Computed values

* SnGe (F-43m), +3% biaxial strain in the (001) plane, other dimensions held: r2SCAN theoretical band gap 0.00 eV
* HPd₃TiZn₂ (P4/mmm): r2SCAN theoretical band gap 0.00 eV
* CuITe (P2₁/c): r2SCAN+rVV10 theoretical band gap 0.43 eV; vs measured: CuITe (I41/amd): optical gap 1.4 eV (single crystal, 298 K, spectral reflectance)
* ordered CdTe₀.₅Se₀.₅ (R3m): DD-r2SCANH with spin-orbit coupling theoretical band gap 1.08 eV
* O₄PaTl (I4₁/a): HSE06 theoretical band gap 3.11 eV
* HfZn (Pm3̄m): r2SCAN theoretical band gap 0.00 eV
* BMnSi (Cmcm): HSE06 theoretical band gap 0.00 eV
* rhombohedral Y2Fe17 (R-3m): r2SCAN theoretical band gap 0.00 eV
* C54 Si₂Ti (Fddd): WC theoretical band gap 0.00 eV; vs measured: band gap 0 eV (a metal, no gap)
* H₄IrLi₃ (Cmcm): r2SCAN theoretical band gap 0.34 eV
* PdPt₄ (C2/m): r2SCAN theoretical band gap 0.00 eV
* Mg₃N₃OTa (Cm): r2SCAN+rVV10 theoretical band gap 1.40 eV
* BeMgTe₃Zn (P3m1): HSE06@PBE theoretical band gap 2.71 eV
* ordered W₀.₅Mo₀.₅ (Imma), (010) slab, 8.9 Å thick film: r2SCAN theoretical band gap 0.00 eV
* AgLuSe₂ (P3̄m1): r2SCAN+rVV10 theoretical band gap 1.45 eV
* In₂LiPS₂ (I4̄m2): HSE06 theoretical band gap 2.16 eV